DFT results

SrWF6 [P312] was studied in DFT (LDA) (remark: without LO-TO splitting), where its highest optical phonon frequency at Γ equals 646 cm⁻¹.
Within DFT-r2SCAN, cubic B12Y [No. 225] (remark: without LO-TO splitting) is found to have a highest optical phonon frequency at Γ of 1048 cm⁻¹.
Within r2SCAN+rVV10, monoclinic K2S5Si2 [No. 15] (remark: without LO-TO splitting) is found to have a highest optical phonon frequency at Γ of 647 cm⁻¹.
Ba2NiTe4O10Cl2 [P-1] was studied in r2SCAN+U (remark: without LO-TO splitting), where its highest optical phonon frequency at Γ equals 762 cm⁻¹.
Within DFT (LDA), orthorhombic CsCuSe [No. 63] (ε_[100] = +2.4%, uniaxial) (remark: without LO-TO splitting) is found to have a highest optical phonon frequency at Γ of 350 cm⁻¹.
Within rVV10, PtTe [R-3m] (-2.4% uniaxial strain along [1-100]) (remark: without LO-TO splitting) is found to have a highest optical phonon frequency at Γ of 163 cm⁻¹. In the lab, PtTe (R-3m) shows a highest zone-centre phonon of 185.1 cm⁻¹ (film, Raman).
monoclinic BaCrF5 [No. 15] was studied in r2SCAN+U (remark: has imaginary modes; without LO-TO splitting), where its highest optical phonon frequency at Γ equals 584 cm⁻¹.
CdSc2S4 [P-42m] was studied in DFT-r2SCAN (remark: without LO-TO splitting), where its highest optical phonon frequency at Γ equals 346 cm⁻¹.
Within r2SCAN+D3(BJ), W2CSe2 [R-3m] (remark: without LO-TO splitting) is found to have a highest optical phonon frequency at Γ of 652 cm⁻¹.
Within r2SCAN+rVV10, tetragonal Cs4Se5U [No. 79] (remark: without LO-TO splitting) is found to have a highest optical phonon frequency at Γ of 214 cm⁻¹.
Within r2SCAN+U, monoclinic Ba3O9VZr2 [No. 12] (remark: without LO-TO splitting) is found to have a highest optical phonon frequency at Γ of 784 cm⁻¹.
Within DFT-HSE06, tetragonal AgGaSe4Zn2 [No. 121] (ε_[110] = -1.2%, uniaxial) (remark: without LO-TO splitting) is found to have a highest optical phonon frequency at Γ of 252 cm⁻¹.
Within PET-MAD-S 1.6 (machine-learned potential), tetragonal Cu2S4TiZn [No. 121] (remark: without LO-TO splitting) is found to have a highest optical phonon frequency at Γ of 392 cm⁻¹.
Within rVV10, HfSSe [P-3m1] (remark: without LO-TO splitting) is found to have a highest optical phonon frequency at Γ of 304 cm⁻¹.
SrGaNbO5 [C2/c] was studied in DFT-r2SCAN (remark: has imaginary modes; without LO-TO splitting), where its highest optical phonon frequency at Γ equals 884 cm⁻¹.
Within DFT-PBEsol, trigonal Si7Sn5 [No. 156] (remark: without LO-TO splitting) is found to have a highest optical phonon frequency at Γ of 448 cm⁻¹.
tetragonal Be4CdSSe4 [No. 119] was studied in DFT-r2SCAN (remark: without LO-TO splitting), where its highest optical phonon frequency at Γ equals 589 cm⁻¹.
trigonal ordered Hf0.5Ti0.5N [No. 164] was studied in PET-MAD-S 1.6 (machine-learned potential) (remark: without LO-TO splitting), where its highest optical phonon frequency at Γ equals 559 cm⁻¹.
Within DFT-r2SCAN, rhombohedral ordered In1.5Al0.5O3 [No. 148] (remark: without LO-TO splitting) is found to have a highest optical phonon frequency at Γ of 689 cm⁻¹.
Sn2PbSi [P3m1] was studied in DFT-HSE06 (remark: without LO-TO splitting), where its highest optical phonon frequency at Γ equals 418 cm⁻¹.
Within r2SCAN+rVV10, tetragonal ordered Mg0.2Cd0.8Se [No. 82] (remark: without LO-TO splitting) is found to have a highest optical phonon frequency at Γ of 282 cm⁻¹.
Within rVV10, rhombohedral In2Se4Zn [No. 160] (with the lattice vectors of ZnIn2S4) (remark: without LO-TO splitting) is found to have a highest optical phonon frequency at Γ of 261 cm⁻¹.
TiMo3 [Fm-3m] was studied in rev-vdW-DF2 (remark: without LO-TO splitting), where its highest optical phonon frequency at Γ equals 294 cm⁻¹.
Within r2SCAN+U+rVV10, Mg2NiWO6 [R3] (remark: without LO-TO splitting) is found to have a highest optical phonon frequency at Γ of 820 cm⁻¹.